Q: What does PBEsol give for SnZr in Cmcm, No. 63?
A: The lowest zone-center optical phonon frequency (negative if imaginary) is 72.22 cm⁻¹.

Task: estimate the LDA result for a neutral vacant indium site (VIn) (site 4 of 6) in AlIn₆As₂Sb₅ in Cm, No. 8 (cell size N_atoms = 42) (remark: doubtful).
Answer: M_tot per cell 0.436 μB and highest spin moment of any atom 0.172 μB

Q: What does LDA give for calcium dichloride in Pbcn, No. 60?
A: The relative energy E_rel (reference: Pnnm structure) is -2.47 meV per atom.

Task: estimate the r2SCAN+rVV10 result for C2H6AlCl3Te in Pbcm.
Answer: hull distance 75 meV per atom, cohesive energy 3.69 eV atom⁻¹, theoretical density 2.33 g/cm3 and formation energy per atom including spin-orbit coupling -0.643 eV atom⁻¹

Task: estimate the r2SCAN+U result for Ti₇MnSr₇BaO₂₄ in R3m, No. 160.
Answer: rigidity modulus 113 GPa, Young's modulus E 278 GPa, Poisson ratio (ν) 0.23, theoretical density 5.30 g/cm3, bulk modulus 173 GPa and universal anisotropy index (5G_V/GR + KV/KR − 6) 0.08

Q: What does r2SCAN give for Pt2Ge in I4/mmm?
A: The theoretical E_gap is 0.0 eV.

Q: What does r2SCAN give for NaTbS2 in R-3m (remark: without LO-TO splitting)?
A: The highest phonon wavenumber at q = 0 (without LO–TO splitting) is 278 cm⁻¹.

Task: estimate the r2SCAN+U result for BaCoPO₄F in P2₁2₁2₁, No. 19.
Answer: rigidity modulus 35.9 GPa, Young's modulus E 93.1 GPa, Poisson ratio (ν) 0.30, theoretical density 4.87 g/cm3, bulk modulus 76.1 GPa and universal anisotropy index (5G_V/GR + KV/KR − 6) 0.30

Q: What does r2SCAN give for Al₂Ga₈Zn in C2/m, No. 12 (remark: metallic, and in good metals electrons carry most of the heat)?
A: The B/G ratio is 7.55, the speed of sound (longitudinal) is 3.53 km/s, the transverse speed of sound is 1.19 km/s, the average sound velocity is 1.35 km/s, the Debye temperature (ΘD) is 154 K and the minimum lattice thermal conductivity κ_min is 0.48 W/mK.

Q: What does r2SCAN + SOC give for AgCo₂Zr₂ in P4/mbm, No. 127?
A: The Co orbital moment for magnetization along the c axis is 0.050 μB and the Co orbital magnetic moment (spin quantization axis along a) is 0.054 μB.

Q: What does HSE06 give for CsGa3S5 in P21/c?
A: The theoretical smallest valence-to-conduction band separation at the same k-point is 4.01 eV.

Task: estimate the r2SCAN+rVV10 result for Rh₂BiTe₂ in P6₃/mmc, No. 194.
Answer: ΔHf -0.3 eV atom⁻¹

Task: estimate the r2SCAN with HSE06 band edges result for substitutional nitrogen on the oxygen site (NO) in Zn₃CaO₄ in Cm, No. 8 (Wyckoff site 2a, (x, y, z) = (0.31, 0, 0.29), atomic chemical potentials minimizing the defect formation energy) (remark: further charges may be stable).
Answer: formation energy with the Fermi level at midgap 2.21 eV

Q: What does r2SCAN+rVV10 give for BiKSSe in R3m, No. 160?
A: The theoretical minimum direct energy gap is 1.965 eV.

Q: What does r2SCAN+rVV10 give for ThLiCsSe₃ in Cmcm, No. 63?
A: The electric field gradient Vzz at Cs is 4.96 ×10²¹ V/m², the η of the EFG at Cs is 0.07, the magnitude of the Cs quadrupole coupling constant is 0.411 MHz, the highest Cs NQR frequency is 0.088 MHz, the electric field gradient Vzz at Li is -0.051 ×10²¹ V/m² and the η of the EFG at Li is 0.92.

Task: estimate the r2SCAN result for Cu₅Y₄As₈ in Amm2, No. 38.
Answer: average Bader volume of Y 15.2 Å^3, average Bader volume of Cu 13.2 Å^3 and average Bader volume of As 23.1 Å^3

Task: estimate the r2SCAN result for AgPdTi in P4/nmm, No. 129.
Answer: free-carrier plasma energy without interband screening 3.78 eV, lowest unscreened intraband plasma energy over electric-field directions 2.85 eV, lowest plasmon energy ħω_pl 9.28 eV, −ε1/ε2 at 633 nm 0.24, opaque-surface solar absorptance α_sol 37 % and T_lum (film thickness 10 nm) 18 %

Q: What does r2SCAN give for La2Pd9Bi in P4/mmm?
A: The absorptive part ε2 of the interband dielectric function averaged from 800 to 2500 nm is 28.

Task: estimate the r2SCAN+rVV10 result for Ag₄Sr₂GeSb₃ in P4̄m2, No. 115.
Answer: perceptual lightness L* 68, CIE 1976 a* coordinate 7, CIELAB b* -1 and CIELAB chroma C* 7

Q: What does PBEsol give for In₃Pd₂ in P3̄m1, No. 164 (-1% (101̄0) biaxial strain)?
A: The density of electronic states g(E) within roughly 0.2 eV on either side of the Fermi level is 0.286 states/eV per atom and the direction-averaged in-plane stress σip (positive for tension) is -1.888 GPa.

Q: What does r2SCAN+rVV10 give for ScSb₃S₆ in P2₁/m, No. 11?
A: The 3d orbital population per Sc atom (occupied states) is 1.6, the 5s orbital population per Sb atom (occupied states) is 1.8, the mean energy of the filled antimony 5s states measured from the valence band edge is -8.63 eV, the 5p orbital population per Sb atom (occupied states) is 2.4, the 3p orbital population per S atom (occupied states) is 4.6 and the mean energy of the filled sulfur 3p states measured from the valence band edge is -3.07 eV.

Q: What does r2SCAN+rVV10 give for C:H glass (5 at.% H, ρ = 3.084 g/cm³) (remark: a learned potential made the glass; the glass is under strong stress)?
A: The pressure (p) is 11.7 GPa.

Task: estimate the PET-MAD-S 1.6 (machine-learned potential) result for AlAg₈ in I4/mmm, No. 139.
Answer: ΔHf 0.0 eV atom⁻¹

In the lab, unstrained NiWO4 (wolframite, monoclinic, P2/c) shows a highest zone-centre phonon of 891 cm⁻¹ (powder, Raman).
Q: What does r2SCAN give for wolframite nickel tungsten oxide (-1% (001) biaxial strain) (remark: not the ground state; without LO-TO splitting)?
A: The highest phonon wavenumber at q = 0 (without LO–TO splitting) is 883 cm⁻¹.

Task: estimate the r2SCAN+D3(BJ) result for La₂GeCl₂ in R3̄m, No. 166.
Answer: ΔHf -2.0 eV atom⁻¹

Q: What does r2SCAN give for Pt₆Pd₂Rh in C2/m, No. 12?
A: The elastic stiffness constant C46 is 23.3 GPa.

Task: estimate the HSE06 result for interstitial H in Ag2(NO3)Br in Pnma (remark: By its imaginary polar vibration the perfect crystal would distort at 0 K, and these numbers are for the undistorted form).
Answer: (+/−) transition level above the valence band 2.08 eV and (+/−) transition level below the conduction band 1.04 eV

Q: What does r2SCAN give for AgMg₅La₆ in Cmmm, No. 65?
A: The 5d orbital population per La atom (occupied states) is 2.7, the barycentre of the filled part of the La 5d band referenced to the Fermi energy is -1.16 eV, the 4f orbital population per La atom (occupied states) is 0.1, the barycentre of the filled part of the La 4f band referenced to the Fermi energy is -0.71 eV, the 4d orbital population per Ag atom (occupied states) is 9.8 and the barycentre of the filled part of the Ag 4d band referenced to the Fermi energy is -4.78 eV.

Task: estimate the r2SCAN + SOC result for hole-type charge carriers in Rb₂GeS₃ in C2/m, No. 12.
Answer: S at carrier concentration 1e+18 cm⁻³ and T = 600 K 762 μV K⁻¹, S at carrier concentration 1e+19 cm⁻³ and T = 600 K 564 μV K⁻¹, S at carrier concentration 1e+20 cm⁻³ and T = 600 K 367 μV K⁻¹ and S at carrier concentration 1e+21 cm⁻³ and T = 600 K 182 μV K⁻¹

Task: estimate the r2SCAN+rVV10 result for K6CaCl8 in Fm-3m.
Answer: hull distance 9 meV per atom, cohesive energy 3.61 eV atom⁻¹ and theoretical density 1.94 g/cm3

Q: What does r2SCAN give for AuYb₂ in Pnma, No. 62 (remark: metallic, and in good metals electrons carry most of the heat)?
A: The B/G ratio is 3.08, the speed of sound (longitudinal) is 2.50 km/s, the transverse speed of sound is 1.19 km/s, the average sound velocity is 1.34 km/s, the Debye temperature (ΘD) is 134 K and the minimum lattice thermal conductivity κ_min is 0.31 W/mK.

Q: What does r2SCAN+rVV10 give for LaTl₅Br₈ in I4̄, No. 82?
A: The 4p orbital population per Br atom (occupied states) is 5.4 and the mean energy of the filled bromine 4p states measured from the valence band edge is -1.79 eV.